Computed values

Compound  Symmetry  Case  measured  Theory  Remark  Result
hcp Er (0001)/tetragonal SnO₂ (100) interface  -  -  -  r²SCAN+rVV10  -  minimum interfacial distance 2.10 Å; potential step due to the interface dipole -2.39 eV
CrTa9Nb2S6  Pma2  -  -  vdW-DF3-opt2  -  formation energy from the elements -0.62 eV per atom
RbK₂CrCl₆  P2₁/c  -  -  r²SCAN+U+rVV10  -  T_Curie 0.42 K; mean-field critical temperature 0.57 K; Weiss temperature θ_W 0.57 K; magnon energy bandwidth 0.22 meV; spin-wave stiffness 0.78 meV Å²; exchange constant A 0.00 pJ/m
LaMg₂Zn₃  P6/mmm  -  -  r²SCAN  -  ρλ along the worst axis 18.8 ×10⁻¹⁶ Ω m²
AuCrSe₄  P2/m  -  -  r²SCAN  -  cell volume per atom 22.7 Å^3/atom
CuCd₂ScTe₄  Ama2  -  -  HSE06  -  formation energy from the elements -0.70 eV per atom
CrFeRh6  P4/mmm  -  -  r²SCAN  -  n(Cr 3d) per atom summed over filled states 4.9; occupied Cr 3d band centre relative to E_F -2.33 eV; n(Fe 3d) per atom summed over filled states 6.4; occupied Fe 3d band centre relative to E_F -3.58 eV; n(Rh 4d) per atom summed over filled states 8.2; occupied Rh 4d band centre relative to E_F -2.99 eV
PtSn₄  Ccce  calculated at 300 K  -  r²SCAN  -  percentage ratio of third-order to harmonic forces under classical thermal sampling 23; percent of heat-carrying phonon scattering due to four-phonon processes 7; percentage of κ_lat carried by phonon coherences 5
Eu₂ZnAl₇  P4mm  -  -  r²SCAN  -  formation energy from the elements -0.36 eV per atom
TaRh2Zn  I4/mmm  -  -  r²SCAN  -  cell volume per atom 14.5 Å^3/atom
Ta₁₄WFe  Cmmm  -  -  r²SCAN  -  net spin moment 0.00 μ_B/atom
V5Si3N  P63/mcm  -  -  r²SCAN  -  cell volume per atom 11.8 Å^3/atom
ordered Cd₀.₂Zn₀.₈Se  I4̄m2  substitutional N impurity at the Se site, Wyckoff position 4f (0, 0.5, 0.65), growth conditions most favorable for the defect  -  r²SCAN with HSE06 band edges  -  formation energy for E_F in the middle of the band gap 2.08 eV
ZrRhGe  Pnma  -  -  r²SCAN  -  interband contribution to ε_2 at 0.5 eV 25; interband contribution to ε_2 at 0.75 eV 18; interband contribution to ε_2 at 1 eV 30; interband contribution to ε_2 at 1.25 eV 31; interband contribution to ε_2 at 1.5 eV 25; interband contribution to ε_2 at 2 eV 20
ZrNbRu  I4mm  using the TaNbRu cell parameters  -  r²SCAN+SOC  -  D(E) averaged from about 0.2 eV below to about 0.2 eV above E_F 0.410 states/eV per atom; average band velocity magnitude at E_F 6.262 10⁵ m/s
Sr₂CuIn₈  P4/mmm  -  -  r²SCAN  -  C11 69.7 GPa; C12 29.6 GPa; C13 29.8 GPa; C33 67.9 GPa; C44 18.0 GPa; C66 26.3 GPa
K3BAs2  C2/c  K vacancy, site 4e at 0 0.15 0.25  -  HSE06  further charges may be stable  (−1/0) CTL above the VBM 0.23 eV; (−1/0) CTL below the CBM 1.88 eV
VRu₂Cd  Fm3̄m  pressurized to 10 GPa  -  r²SCAN  -  cell volume per atom 14.1 Å^3/atom
C5H8O3S  P-1  -  -  r²SCAN+rVV10  -  V_zz(S) -2.68 ×10²¹ V/m²; EFG asymmetry parameter η at the S site 0.33; S quadrupolar coupling constant C_Q (absolute value) 4.51 MHz; highest S NQR frequency 2.29 MHz
Sc₄Sb₃Te  Cmmm  -  -  r²SCAN, intrinsic part, bands filled at 300 K  -  collinear spin Hall conductivity from r2SCAN with spins parallel to the spin current 9 ħ/e S/cm; spin Hall conductivity σ_SH from the r2SCAN meta-GGA -10 ħ/e S/cm
Fr₂AgGaCl₆  Fm3̄m  -  -  r²SCAN+rVV10  -  energy above hull (E_hull) 18 meV per atom; ρ 5.15 g/cm³; heat of formation with spin-orbit effects included -1.671 eV per atom
Cs₃Pr₂PmS₆  C2/m  S vacancy defect, crystallographic site 4i, (x, y, z) = (0.23, 0, 0.69)  -  r²SCAN+rVV10 with HSE06 band edges  further charges may be stable  zero-phonon line for hole capture in charge state +1 1.97 eV; relaxation energy E_rel (hole capture, initial charge +1) 0.65 eV; ⟨ħω⟩ (h⁺ capture, initial q = +1) 21 meV; HR factor S, lower limit (h⁺ capture, charge state +1) 30.6; classical hole capture barrier from the configuration coordinate diagram (initial charge +1) 0.68 eV; E_em (radiative h⁺ capture, initial charge +1) 1.32 eV
Ni₉CuGa₂  P4/mmm  -  -  r²SCAN  metallic, and in good metals electrons carry most of the heat  Pugh's ductility index (B/G) 2.37; speed of longitudinal sound waves 5.87 km/s; transverse sound velocity 3.05 km/s; average sound velocity 3.41 km/s; T_D 457 K; lower limit of lattice thermal conductivity 1.3 W/(m·K)
BaSeO₄  I4₁/amd  -  BaSeO4 (Pnma): volume 15.65 Å³/atom (diffraction)  r²SCAN+rVV10  -  cell volume per atom 17.4 Å^3/atom